Calculated properties

[DFT (PBE)] NiCuBe6 (P-6m2): density = 4.21 g/cm³, energy above competing phases = 58 meV/atom, cohesive energy = 4.00 eV/atom, states at Fermi level = 0.29 per eV per atom
[r2SCAN meta-GGA] CeCo2Si2 (I4/mmm, no. 139): largest atomic moment = 0.71 μB, magnetisation = 0.06 T, size of the spin polarisation at Fermi level = 15 %
[r2SCAN+rVV10] Cs4SnSiP4 (I222, no. 23): volume = 34.5 Å³/atom
[r2SCAN+U] KCrCl3 (C2/c, no. 15): largest atomic moment = 3.48 μB, magnetisation = 0.38 T, lead of parallel spins over the best other order = 6.3 meV per magnetic atom
[r2SCAN+rVV10] TlPb2S2Br (C2/m, no. 12): lowest optical vibration at Γ = 26 cm⁻¹, highest vibration at Γ, with the longitudinal shift = 261 cm⁻¹
[r2SCAN, of the electrons alone] B2TeO6 (P21/c, no. 14): refractive index = 1.770, birefringence = 0.170
[r2SCAN+D4] kermesite (antimony oxysulfide): density = 4.78 g/cm³, energy above competing phases = -5 meV/atom; vs measured: density 4.6 g/cm³ (kermesite, specific gravity of natural mineral)
[PET-OMAD-S (machine-learned potential)] Ca2Pd2Ag (Immm, no. 71): shear modulus (Hill average) = 24.82 GPa, Young's modulus (Hill average) = 66.58 GPa, Poisson's ratio (Hill average) = 0.341, longitudinal speed of sound in a polycrystal = 4.045 km/s, transverse speed of sound in a polycrystal = 1.987 km/s, elastic Debye temperature = 240.1 K
[r2SCAN meta-GGA] RbNa2Mn3P3 (P4/nmm, no. 129): largest atomic moment = 3.79 μB, magnetisation = 0.00 T, size of the spin polarisation at Fermi level = 0.0 %, lead of parallel spins over the best other order = -486 meV per magnetic atom
[r2SCAN meta-GGA] RhIrIn2 (P4/mmm, no. 123): energy of formation = -0.34 eV/atom
[r2SCAN meta-GGA] PbZrO4 (P-421m, no. 113): density = 8.09 g/cm³, cohesive energy = 5.63 eV/atom
[DFT (PBEsol)] Rb2IF (P4/mmm, no. 123) (remark: doubtful: the cell and its end members may not have kept one structure): energy of mixing from RbI and RbF in the Fm-3m structure = 243.5 meV/atom
[DFT (PBEsol)] Nb2CS MAX phase: phonon-limited resistivity at 300 K = 27.9 μΩ cm
[r2SCAN, harmonic] strontium metatantalate (P4/mmm, no. 123): lowest optical phonon at Γ (negative if imaginary) by r2SCAN = 64 cm⁻¹, highest phonon at Γ without the LO shift by r2SCAN = 906 cm⁻¹, lowest phonon among the waves that double the cell (negative if imaginary) by r2SCAN = 31 cm⁻¹, most imaginary phonon (negative, or 0 if there is none) by r2SCAN = 0 cm⁻¹, top of the phonon spectrum by r2SCAN = 994 cm⁻¹, mean phonon frequency by r2SCAN = 335 cm⁻¹
[r2SCAN meta-GGA] MnAlSi (Fdd2, no. 43): calculated least direct gap = 0.96 eV
[DFT (PBE)] CeScS2 (P-3m1): net moment = 0.28 μB/atom
[HSE06 hybrid DFT] alpha-SnS (Pnma), (010) surface, 4.0 Å film: calculated band gap = 1.86 eV; vs measured: bulk SnS (orthorhombic, Pnma): band gap 1.1 eV (approximate)
[DFT (PBE)] Ni6CuB3 (P63mc): net moment = 0.00 μB/atom
[r2SCAN+rVV10] CsHgCl3 (P3121, no. 152): volume = 30.8 Å³/atom; vs measured: CsHgCl3 (P21/c): volume 31.11 Å³/atom (diffraction)
[r2SCAN+rVV10] TaNF (Pmmn, no. 59): calculated band gap = 0.00 eV
[PET-OMAD-S (machine-learned potential)] LiBaAs (P-6m2, no. 187): volume = 26.3 Å³/atom
[MACE-MPA-0+D3(BJ) (machine-learned potential)] ScSbSe2Te, sheet, parallel bilayer, Te over a deeper Se site of the adjacent layer: binding energy of the two layers = 0.501 J/m²
[DFT (PBEsol)] TiPdSn (F-43m, no. 216), cell parameters taken from HfPdSn: mean distance to the nearest neighbour = 2.718 Å, mean distance from the Ti site to its 4 nearest neighbours = 2.718 Å
[PBE0@PBE] cotunnite-type calcium difluoride: calculated widest gap near the Fermi level = 10.92 eV, calculated gap between filled and empty levels = 10.92 eV; vs measured: CaF2 (Fm-3m): band gap 12.0 eV
[a hybrid's calculation of manganese's light (HSE06 ΔSCF on r2SCAN+U's structure, scaled to measurement)] BaZnBr4 (Pbcn, no. 60): energy of Mn²⁺'s emission = 2.05 eV
[r2SCAN+rVV10] Sr2GaGeN (P21/m, no. 11): volume = 23.0 Å³/atom
[HSE06 hybrid DFT] BeAsP (P21, no. 4): energy of formation = -0.25 eV/atom
[r2SCAN meta-GGA] ordered W0.5Mo0.5 (Fd-3m, no. 227): density = 14.72 g/cm³, cohesive energy = 6.80 eV/atom, states at Fermi level = 0.51 per eV per atom
[r2SCANh] LuCuO2 (P63/mmc, no. 194): calculated least direct gap = 3.82 eV, density = 7.77 g/cm³
[PBE+D3(BJ)] cubic aluminium arsenide, (001) plane strained biaxially by -2.25%: volume = 22.2 Å³/atom; vs measured: unstrained AlAs (F-43m): volume 22.67 Å³/atom (diffraction)
[r2SCAN+rVV10] Y2BiO2 (I4/mmm, no. 139): volume = 19.9 Å³/atom
[a learned potential, harmonic, on a structure that the potential relaxed and DFT didn't] Ca8Si17O36F12 (P2, no. 3): lowest optical phonon at Γ (negative if imaginary) by a learned potential = 33 cm⁻¹, highest phonon at Γ without the LO shift by a learned potential = 1249 cm⁻¹, lowest phonon among the waves that double the cell (negative if imaginary) by a learned potential = 17 cm⁻¹, most imaginary phonon (negative, or 0 if there is none) by a learned potential = 0 cm⁻¹, top of the phonon spectrum by a learned potential = 1262 cm⁻¹, mean phonon frequency by a learned potential = 483 cm⁻¹